DFT (LDA) gives Cs2La2ZnCdSe6 in Amm2 a computed smallest direct gap of 1.903 eV.

DFT-HSE06 predicts that MgHg4Se4Te in I-4m2 ((001) biaxial strain, ε = +2.4%) has a computed smallest direct gap of 0.294 eV.

HSE06+D3(BJ) gives CuAgAl2C2O2Cl8 in P1 (-1.5% uniaxial strain along [010]) a computed smallest direct gap of 5.480 eV.

DFT-r2SCAN predicts that C4Cl3CoO4Pb in R3 (keeping the C4Cl3CoO4Sn lattice) has a computed smallest direct gap of 2.242 eV.

DFT (LDA) predicts that CuIrSnSe4 in Imma has a computed smallest direct gap of 0.276 eV.

rVV10 gives KScSeTe in R3m a computed smallest direct gap of 1.339 eV.

Experimentally, In0.25Ga0.75As (alloy, F-43m) has a band gap of 1.18 eV (film, strained on GaAs, optical measurement). AM05 gives InGa3As4 in Pmm2 (remark: doubtful: the gap is so narrow that the bands may be crossed or inverted) a computed smallest direct gap of 0.061 eV.

DFT-PBEsol gives Hf3ZrO8 in P-4m2 a computed smallest direct gap of 4.289 eV.

DD-RSH-CAM predicts that BaMg2S3 in Immm has a computed smallest direct gap of 3.769 eV.

r2SCAN+D3(BJ) predicts that Hf3PtSe8 in P1 (-3% biaxial strain in the (001) plane) has a computed smallest direct gap of 0.503 eV.

Experiment gives GaAl2N3 (alloy, P63mc) a band gap of 4.87 eV (film, optical transmittance and reflectance). DFT-HSE06 predicts that GaAl2N3 in I-4m2 (uniaxial strain ∥ [001]: -3%) has a computed smallest direct gap of 4.651 eV.

WC gives CuIn2PSe2 in I-4m2 (at 8 GPa) (remark: doubtful: the gap is so narrow that the bands may be crossed or inverted) a computed smallest direct gap of 0.103 eV.